With r²SCAN+rVV10, we obtain for Na<sub>4</sub>Ca<sub>2</sub>SnP<sub>4</sub> in #9 a ΔH<sub>f</sub> of -0.8 eV/atom. Calculations on KBaBi in F-43m with AM05 (remark: doubtful: it includes the strain energy of another functional's geometry) yield a ΔH<sub>f</sub> of -0.7 eV/atom. With r²SCAN, we obtain for Cu<sub>3</sub>VTe<sub>3</sub>Se in #160 a ΔH<sub>f</sub> of -0.4 eV/atom. With r²SCAN, we obtain for Ca<sub>8</sub>Pd<sub>2</sub>Sn in #12 a ΔH<sub>f</sub> of -0.4 eV/atom. Calculations on NaB<sub>15</sub> in #74 with r²SCAN0 yield a ΔH<sub>f</sub> of -0.1 eV/atom. With WC, we obtain for Y4Ti3O12 in R-3 (remark: doubtful: it includes the strain energy of another functional's geometry) a ΔH<sub>f</sub> of -3.6 eV/atom. Calculations on Ba<sub>3</sub>Lu<sub>2</sub>WO<sub>9</sub> in #164 with r²SCAN yield a ΔH<sub>f</sub> of -3.3 eV/atom. Measurements on SrTiO3 (Pm-3m) find a formation enthalpy of -1671 kJ/mol, or -3.463 eV/atom (298 K, Kubaschewski's thermochemical tables). Calculations on tetragonal SrTiO<sub>3</sub> with r²SCAN yield a ΔH<sub>f</sub> of -3.5 eV/atom. With r²SCAN, we obtain for BaMg<sub>6</sub>Sn<sub>4</sub> in #187 a ΔH<sub>f</sub> of -0.3 eV/atom. Calculations on AgMgGaSe<sub>3</sub> in #9 with r²SCAN yield a ΔH<sub>f</sub> of -0.8 eV/atom. Calculations on AlSe in #225 with LDA yield a ΔH<sub>f</sub> of -0.5 eV/atom. Calculations on Sr2AgBr5 in C2/c with r²SCAN+rVV10 yield a ΔH<sub>f</sub> of -1.9 eV/atom.